crystal & symmetry & case & method & remark & result & experiment \\
\hline
PtTeSe₄ & C2/m & Se vacancy defect, site 4i at 0.13 0 0.35, in the growth that favours it most & r²SCAN+rVV10 with HSE06 band edges & further charges may be stable & E_form at the VBM (q = 0) 0.85 eV & - \\
GdFeO4 & I41/amd & - & r²SCAN+U shifted to the HSE06 gap & - & ordinary index no at 589 nm (E ⊥ c) 3.44; nc(589 nm) 4.00 & - \\
titanium niobium carbide (TiNbC₂) & R3̄m & - & r²SCAN & - & mean Bader charge on titanium atoms 1.78 e; mean Bader charge on niobium atoms 1.88 e; mean Bader charge on carbon atoms -1.83 e & - \\
K3TlF4 & Amm2 & - & r²SCAN+SOC & - & spin-orbit-induced spin splitting in the valence band 0.00 meV; valence-band spin-splitting coefficient α 0.13 eV Å; conduction-band spin splitting 54 meV; spin-splitting coefficient αCB 0.41 eV Å & - \\
In2Te2Se & Cc & - & HSE06 & - & theoretical band gap Eg 1.69 eV & - \\
Sc5NiAg4 & P4/mmm & - & r²SCAN & - & E_f -0.29 eV atom⁻¹ & - \\
Na₂Co(SO₄)₂·4H₂O & P2₁/c & - & r²SCAN+U & - & magnetic polarization J 0.14 T & - \\
BOS & P1 & - & r²SCAN+SOC & The undoped crystal's own electrons and holes change the coefficient by 10 μV/K or more up to 10¹⁸ per cm³ at 900 K, and the second set's often at heavier doping and lower temperature too. Those values hang on the gap, and on giving electrons and holes the same relaxation time. r2SCAN usually makes a gap too narrow. HSE06 gives these bands a gap of 2.17 eV & intrinsic conductivity normalised by the relaxation time τ at 900 K 0.0047 ×10¹⁸ per Ω m s & - \\
L12 Fe3Pt & Pm-3m & - & r²SCAN & - & lattice constant a 3.749 Å & a = 3.75 Å (L12 cubic, 300 K) \\
Ca2YN2 & C2/m & - & GGA-PBEsol & - & V/N 19.4 Å3/atom & - \\
barium gadolinium cobalt oxide (BaGdCo₂O₅) & P4/mmm & - & r²SCAN+U & - & Vzz(Ba) 9.61 ×10²¹ V/m²; Ba-site field-gradient asymmetry parameter 0.01; Ba quadrupolar coupling magnitude 54.8 MHz; Ba NQR frequency ν_NQR (highest line) 27.4 MHz; Vzz(Gd) -5.06 ×10²¹ V/m²; Gd-site field-gradient asymmetry parameter 0.02 & - \\
yttrium aluminum silicide (YAlSi) & Cmcm & - & r²SCAN & - & superconducting transition temperature for μ* = 0.10 0.00 K; superconducting transition temperature for μ* = 0.16 0.00 K & - \\
strontium copper sulfide (Sr₂Cu₂S₃) & C2/m & - & r²SCAN+SOC & - & spin-orbit-induced spin splitting in the valence band 0.00 meV; valence-band spin-splitting coefficient α 0.00 eV Å; conduction-band spin splitting 0.00 meV; spin-splitting coefficient αCB 0.00 eV Å & - \\
silver tungsten selenide (Ag₂WSe₄) & I4̄2m & two-dimensional structure, 2 layers & vdW-DF3-opt1 & - & surface electron affinity χ 4.23 eV & - \\
monolayer BiOI on 1T-TaSe2 & - & - & r²SCAN+rVV10 & - & rigid work of separation 0.234 J m-2; interfacial spacing 3.555 Å; contact work function 4.842 eV & - \\
tin lead oxide (SnPbO₂) & Pbcm & 2 + 2 superlattice & r²SCAN+rVV10 & - & V/N 18.6 Å3/atom & - \\
lanthanum magnesium silicide (LaMgSi₂) & I4₁/amd & - & r²SCAN & - & ε2^inter(3 eV) 16; ε2^inter(5 eV) 8.0 & - \\
RuAgCu₂ intermetallic & Pmm2 & - & PET-OMAD-S (machine-learned potential) & - & bulk modulus B 176 GPa & - \\
Ca2LaNbO6 & R3 & +2% biaxial strain in the (0001) plane & GGA-PBEsol & - & V/N 14.4 Å3/atom & - \\
RbK2OCl & P4/mbm & - & LDA & doubtful: it includes the strain energy of another functional's geometry & E_f -1.56 eV atom⁻¹ & - \\
rubidium copper tantalum selenide (RbCu₂TaSe₄) & Ama2 & - & r²SCAN+rVV10 & - & Ta quadrupolar coupling magnitude 473 MHz; Ta NQR frequency ν_NQR (highest line) 101 MHz & - \\
Sc₂Mo₃GeB₂ & I4̄2m & - & r²SCAN & - & crystallographic density Dx 6.91 g cm⁻³; formation energy ΔEcp relative to the most competing phases 89 meV atom⁻¹; cohesive energy Ec 5.67 eV atom⁻¹; DOS at the Fermi level 0.22 per eV per atom & - \\
Mg₂ZnTeO₆ & R3 & conduction electrons & HSE06+SOC & - & thermoelectric power (TEP) at 300 K with doping of 1e+18 per cubic centimetre -369 μV/K; thermoelectric power (TEP) at 300 K with doping of 1e+19 per cubic centimetre -182 μV/K; thermoelectric power (TEP) at 300 K with doping of 1e+20 per cubic centimetre -53 μV/K & - \\
Zr₆Ti₂Re intermetallic & C2/m & spin-orbit: if heavy & Eliashberg theory (on r²SCAN's linear response, with PBEsol's spin-orbit correction) & - & coherence length ξ of the defect-free superconductor 14 nm; r2SCAN Fermi-surface spread of the superconducting gap Δk, including any spin-orbit correction 37 %; λep⟨(ħω)²⟩ in r²SCAN, including any correction for spin–orbit coupling 259 meV² & - \\